Computed values

compound, space group, case, method, remark, result, observed
Ce4O4S3, Pbam, for T = 600 K, r2SCAN meta-GGA, -, wavenumber below which vibrational modes carry 50% of the heat current 48 cm-1; wavenumber below which vibrational modes carry 90% of the heat current 133 cm-1, -
HgCd2Te2Se, Cmc21, -, r2SCAN+rVV10, -, theoretical density 6.45 g cm⁻³; energy relative to the most stable decomposition products 35 meV per atom; cohesive energy per atom 2.27 eV/atom, -
FeHgSn2, P-3m1, -, r2SCAN meta-GGA, -, ΔEf 0.19 eV/atom, -
Sr6BiAl(BO3)6, R-3, -, r2SCAN meta-GGA, -, bulk/shear modulus ratio 1.95; longitudinal wave speed cL 5.67 km s⁻¹; speed of sound (transverse waves) 3.13 km s⁻¹; average sound velocity 3.49 km s⁻¹; Debye temperature 449 K; lower limit of lattice thermal conductivity 1.2 W/m·K, -
HfSiO4–Ti3Ta interface, -, -, r2SCAN with HSE06 band edges, a learned potential made the glass; doubtful, hole barrier height 4.625 eV, -
La2SiO4(CO3), P-1, -, r2SCAN + SOC, -, magnitude of the valence-band spin splitting 0.00 meV; VB spin-splitting coefficient α 0.00 eV Å; conduction-band spin splitting Δc 0.00 meV; spin-splitting coefficient αCB 0.00 eV Å, -
TaTi3C2Ge2, Pmm2, +1.6% strain applied along the [001] axis, GGA-PBEsol, -, strain energy 2.581 meV per atom; uniaxial tensile stress (negative in compression) 3.770 GPa, -
Ge3Te2Se, P-3m1, "V_Te, growth conditions most conducive to defect formation", r2SCAN+rVV10 with HSE06 band edges, further charges may be stable, E_form (EF at midgap) 2.60 eV, -
Sc3Co8Sn, P3m1, -, r2SCAN meta-GGA, -, theoretical density 7.28 g cm⁻³, -
MnIr3Al4(010) surface, Pmmm, terminated by MnIrAl2 over Ir2Al2, r2SCAN meta-GGA, -, electron work function 4.71 eV, -
SnHfNb2S8, P2/m, "V_Nb× (site 1 of 2), supercell of 24 atoms", HSE06+D3(BJ), "doubtful: the cell, or its vacuum, may be too small for this result", electronic DOS in a window of about ±0.4 eV centered on the Fermi energy 0.328 states/eV per atom, -
BeZn3S4, P-4m2, -, r2SCAN meta-GGA, -, lowest zone-center optical phonon frequency (negative if imaginary) 82.85 cm-1; ε∞ (isotropic average) 5.314; directionally averaged long-wavelength refractive index 2.305; birefringence Δn (ne − no) 0.017, -
Cd4TeSe3, P-43m, Se_i, r2SCAN+rVV10 with HSE06 band edges, -, free-to-bound emission linewidth at room temperature (electron capture in charge state +1) 0.28 eV, -
ZnTi4N3, P6_3/mmc, -, r2SCAN meta-GGA, -, intrinsic resistivity at 300 K 67.0 micro-ohm cm, -
TeO2, P-1, -, r2SCAN meta-GGA, -, bulk/shear modulus ratio 1.78; longitudinal wave speed cL 2.97 km s⁻¹; speed of sound (transverse waves) 1.68 km s⁻¹; average sound velocity 1.87 km s⁻¹; Debye temperature 222 K; lower limit of lattice thermal conductivity 0.56 W/m·K, "TeO2 (P41212): transverse speed of sound = 0.617 km/s (slow shear wave); TeO2 (P43212): mean speed of sound = 1.907 km/s (single crystal, 303 K); TeO2 (tetragonal, P41212): longitudinal speed of sound = 3.472 km/s (293 K, Hill average from single-crystal constants, ultrasonic pulse), Debye temperature = 232 K (single crystal, calorimetric, low-temperature limit, from heat capacity at 0.06-0.28 K, relaxation calorimetry)"
La2MgZnS5, Cmc21, electrons, r2SCAN + SOC, -, "S (900 K, doping 1e+18 cm⁻³) -599 uV/K; S (900 K, doping 1e+19 cm⁻³) -401 uV/K; S (900 K, doping 1e+20 cm⁻³) -209 uV/K; S (900 K, doping 1e+21 cm⁻³) -57 uV/K", -